Crystal  Space group  Case  Functional  Result  lab value
EuBeSiS₄  I222  -  r²SCAN+rVV10  volume per atom 21 Å³ per atom  -
SrAlSiH  P3̄m1  -  HSE06+D3  calculated minimum vertical gap between the valence and conduction bands 0.69 eV; theoretical density 3.27 g/cm3  -
Sn₂GeSiO₈  Cmm2  -  DFT-PBEsol  ε_s 14  -
ScOI  R3̄m  (0001) facet  HSE06, with the vacuum from r²SCAN+rVV10  HSE06 depth of the valence band maximum below the vacuum level 5.73 eV; depth of the HSE06 conduction band minimum below the vacuum level 3.46 eV  -
CdSi₄P₄Cl₂  P3̄m1  -  r²SCAN+rVV10  formation energy per atom -0.5 eV/atom  -
anti-CdCl2-type Cs₂O  -  (0001) in-plane biaxial strain of +1.2%  DFT-r2SCAN  ε_s 11  -
K₃NbWO₇  Cm  -  DFT-r2SCAN  total magnetic moment per atom 0.0 Bohr magnetons per atom  -
Zr₃Nb₂Si₄  P4₁2₁2  -  DFT-r2SCAN  total magnetic moment per atom 0.0 Bohr magnetons per atom  -
Sc(CN₂)F  Pmmm  -  DFT-HSE06  total magnetic moment per atom 0.0 Bohr magnetons per atom  -
V11Ga2Al3  Cmm2  -  DFT-PBE  calculated bandgap energy 0.0 eV  -
K2Te  Fm-3m  -  optB88-vdW  softest optical mode frequency at q = 0 (negative if unstable) 107.2 cm^-1  -
KBC7  P-6m2  temperature: 300  Boltzmann equation in r²SCAN  r2SCAN BTE lattice thermal conductivity at room temperature, averaged over x, y and z 73.43 W/m·K  -
YHg₂  P6/mmm  -  DFT-PBEsol  softest optical mode frequency at q = 0 (negative if unstable) 39.15 cm^-1  -
CaCoPt₂Si₂  Cmmm  -  DFT-r2SCAN  formation energy per atom -0.8 eV/atom  -
Na4AsH  Cmc21  -  DFT-r2SCAN  formation energy per atom -0.4 eV/atom  -
Ti₂CoCu₃In₂  Pn3̄m  -  DFT-r2SCAN  volume per atom 15 Å³ per atom  -
HgZrV₂O₈  I4̄m2  temperature: 300  Boltzmann equation in PET-OMat (on a structure that the potential relaxed and DFT didn't)  direction-averaged lattice thermal conductivity at room temperature from the phonon BTE with a machine-learning interatomic potential 3.20 W/m·K; largest principal value of the lattice thermal conductivity tensor at room temperature (machine learning interatomic potential, phonon BTE) 3.50 W/m·K; lattice thermal conductivity along the least conductive direction at room temperature (BTE, machine-learned potential) 3.00 W/m·K; ratio of largest to smallest principal lattice thermal conductivity at room temperature from the phonon Boltzmann equation with a machine-learnt potential 1.19; average lattice thermal conductivity without isotope scattering at room temperature from the Boltzmann transport equation with a machine-learned interatomic potential 3.20 W/m·K; MLIP-BTE average phonon linewidth normalized by frequency at room temperature 3.5 %  -
PbSnBr₂  R3̄m  -  DFT-HSE06  calculated bandgap energy 0.0 eV  -
BaZnO₂  P3₁21  -  a calculation of effective masses (r²SCAN on HSE06's structure, without spin-orbit coupling)  r²SCAN mean hole effective mass m_h* 4.61 m_0; electron density-of-states effective mass 0.39 m_0; effective electron mass m_n* in the direction of lowest mass 0.37 m_0; heaviest principal electron mass 0.42 m_0; energy separation to the next conduction band at the CBM 1.69 eV; hole density-of-states effective mass 5.61 m_0  -
VRe₃Ru₂  P6̄2m  -  DFT-r2SCAN  theoretical density 15.91 g/cm3; energy of cohesion 6.66 eV/atom; D(E_F) 1.134 per eV per atom  -
K₂CaSiO₄  I4̄  -  DFT-r2SCAN  total magnetic moment per atom 0.0 Bohr magnetons per atom  -
SrNb3O6  P6322  no spin  DFT-r2SCAN  theoretical density 5.44 g/cm3; energy of cohesion 6.68 eV/atom; D(E_F) 0.212 per eV per atom  -
LiFe₂F₆  P2₁  -  r²SCAN+U  formation energy per atom -2.7 eV/atom  -
TaMo₃  Cmmm  -  PET-OMAD-S (machine-learned potential)  polycrystalline shear modulus in the Voigt-Reuss-Hill approximation 82.19 GPa; VRH-averaged elastic modulus E 221.2 GPa; isotropic Poisson ratio (VRH) 0.346; longitudinal wave velocity of the polycrystalline aggregate 5.329 km s⁻¹; v_t (polycrystal) 2.587 km s⁻¹; Debye characteristic temperature from elastic data 344.6 K  -
hexagonal WC  -  external pressure of 2.5 GPa  DFT-PBEsol  unit cell dimension a 2.892 Å; unit-cell parameter c 2.823 Å; theoretical density 15.91 g/cm3; nearest-neighbor distance averaged over all atoms 2.186 Å; shortest W nearest-neighbour distance 2.186 Å; first-shell W bond distance (max.) 2.186 Å  WC (hexagonal, P-6m2) at ambient pressure: density 15.6 g/cm³; WC (simple hexagonal, P-6m2) at ambient pressure: a = 2.906, c = 2.837 Å (298 K)
Lu₃NiGa₃Ge₂  P6̄2m  -  DFT-r2SCAN  formation energy per atom -0.7 eV/atom  -
BaZnSb8  P4/nmm  -  r²SCAN+rVV10  solar-weighted absorptance of a planar surface 17 %; plasmonic quality factor −ε_1/ε_2 at 633 nm 2.13; reflectance (633 nm) 88 %; visible light transmission (VLT) at 10 nm film thickness 25 %; ΔR between polarizations at 633 nm 2 points; middle principal plasma frequency normalised by the highest 1  -
LiY₂Pb₆  Fm3̄m  -  DFT-r2SCAN  calculated bandgap energy 0.0 eV  -
wurtzite ZnO  P63mc  +1.2% biaxial strain in the (0001) plane  DFT-PBEsol  softest optical mode frequency at q = 0 (negative if unstable) 94.24 cm^-1; direction-averaged lattice contribution to the thermal conductivity at room temperature 46.93 W/m·K; κ_L (⊥ c, 300 K) 45.89 W/m·K; c-axis lattice thermal conductivity at room temperature 49.00 W/m·K; isotropic average of the lattice thermal conductivity tensor at room temperature in the absence of isotopic disorder 51.61 W/m·K  unstrained ZnO (P63mc): thermal conductivity 60 W/(m K) (300 K), thermal conductivity 54 W/(m K) (single crystal, along c, 300 K); unstrained ZnO (wurtzite, P63mc): thermal conductivity 60 W/(m K) (in the basal plane)
BaSeF  P2₁/c  -  DFT-HSE06  calculated minimum vertical gap between the valence and conduction bands 2.62 eV  -
MoTe₂  -  free-standing 2D crystal, double layer, interlayer rotation 180°, Te–Te eclipsed across the interface  PBE+D3(BJ)  calculated lowest direct band-gap energy E_dir 1.205 eV  -
Ca₂PbO₄  Pbam  -  DFT-HSE06  calculated bandgap energy 2.9 eV  optical gap 2.94 eV (from a Tauc plot, at an unstated temperature, by diffuse reflectance, on a powder)